DFT results

compound  space group  case  method  theoretical electronic band gap [eV]  experiment
monoclinic RuLi3O4  P2/c  -  HSE06  2.82  -
trigonal GaAgP2S6  P-31c  -  GW (G0W0 from r2SCAN)  2.11  -
InAs (indium arsenide)  -  -  HSE06  0.48  band gap = 0.35 eV (298 K)
γ-CuTi  P4/nmm  -  r²SCAN  0.00  -
rock-salt LiBr  Fm-3m  -  PBE0@PBE  7.06  band gap = 7.6 eV
orthorhombic BeBa2O3  Cmcm  -  HSE06  4.07  -
chalcopyrite-type CuPN2  -  -  DD-RSH-CAM with spin-orbit coupling  4.12  -
monoclinic VTaO5  P2/m  at 10 GPa  GGA-PBEsol  0.58  -
triclinic Ga7Al5C3  P1  -  GGA-PBEsol  0.00  -
orthorhombic AlBePTe  Pmn21  -  r2SCAN+rVV10  2.03  -
trigonal Ag2ZnLa3  P-3m1  -  r²SCAN  0.00  -
tetragonal CdHf2  I4/mmm  fixed Hf2Cu cell  GGA-PBE  0.00  -
tetragonal ZnMgRb2Br6  P4/m  -  HSE06  2.85  -
CdUF6  P21/m  -  r²SCAN  1.08  -
cubic TaCs3Se4  I-43m  -  HSEsol  3.06  -
tetragonal AlInNa2Te4  I-42m  -  G0W0 with spin-orbit coupling  2.03  -
LiTh3AsO5  R-3m  -  HSE06  0.00  -
monoclinic HgPbF8  C2/m  -  HSE06  3.82  -
Ca3SiO  Pm-3m  -  HSE06  0.44  Ca3SiO (Pnma): band gap = 0.87 eV (powder, diffuse reflectance)
m-lanthanum niobate  -  -  HSEsol  5.22  band gap = 4.35 eV (monoclinic fergusonite, powder, UV-vis diffuse reflectance)
CdCl2-type cadmium bromide  -  at 2 GPa  HSE06@PBE  3.75  CdBr2 (R-3m) at ambient pressure: band gap = 4.5 eV
Na4Al3Ge3O12I  P-43n  -  HSE06  4.85  -
ZnTe (zinc telluride)  -  -  HSE06@PBE  2.19  band gap = 2.2 eV (approximate)
cubic BiPtGd  F-43m  -  HSE06  0.00  -